DFT results

vdW-DF3-opt2 run on monoclinic NiPS₃ [C2/m, no. 12] finished: spin moment of Ni = 1.07 μB; vs measured: ordered moment = 1.05 μB (monoclinic layered honeycomb, for Ni, quoted from earlier experiment)
MS2 run on Ni finished: spin moment of Ni = 0.86 μB; vs measured: ordered moment = 0.6 μB (fcc, for Ni, 0 K, neutron diffraction)